Experiment gives YTiO3 (Pnma) an ordered moment of 0.753 μB (for Ti, 2 K, neutron powder diffraction) and a net moment of 0.168 μB/atom (in a field of 7 T along the easy axis, at 5 K, by SQUID magnetometry, on a single crystal). r2SCAN+U gives perovskite YTiO3 (Pnma) a largest atomic moment of 0.68 μB, a magnetisation of 0.20 T and a lead of parallel spins over the best other order of 2 meV per magnetic atom.
r2SCAN+U predicts that Cs2CrVCl6 (P42/mcm) has a largest atomic moment of 3.51 μB, a magnetisation of 0.04 T and a lead of parallel spins over the best other order of -4 meV per magnetic atom.
r2SCAN predicts that orthorhombic MgMnSe2 (Pnnm) has a largest atomic moment of 4.39 μB, a magnetisation of 0.00 T and a lead of parallel spins over the best other order of -74.1 meV per magnetic atom.
r2SCAN predicts that tetragonal Co2Ni2PdZn5 (P4/mmm) has a largest atomic moment of 1.66 μB, a magnetisation of 0.32 T, a size of the spin polarisation at Fermi level of 13 % and a lead of parallel spins over the best other order of 11 meV per magnetic atom.
r2SCAN+U+rVV10 gives Rb2CuMnCl6 (C2/m) (remark: the magnetic order is undecided) a largest atomic moment of 4.44 μB, a magnetisation of 0.18 T and a lead of parallel spins over the best other order of -10 meV per magnetic atom.
r2SCAN+U gives monoclinic Fe4PdF15 (C2) a largest atomic moment of 4.08 μB, a magnetisation of 0.00 T and a lead of parallel spins over the best other order of -78 meV per magnetic atom.
Measurements on Fe2TeO6 (P42/mnm) find an ordered moment of 4.19 μB (for Fe, 4.2 K). r2SCAN+rVV10 gives Fe2TeO6 (Cm) a largest atomic moment of 3.79 μB, a magnetisation of 0.00 T and a lead of parallel spins over the best other order of -254 meV per magnetic atom.
r2SCAN+U gives Na7Fe2O2Cl9 (C2/m) a largest atomic moment of 3.78 μB, a magnetisation of 0.00 T and a lead of parallel spins over the best other order of -109 meV per magnetic atom.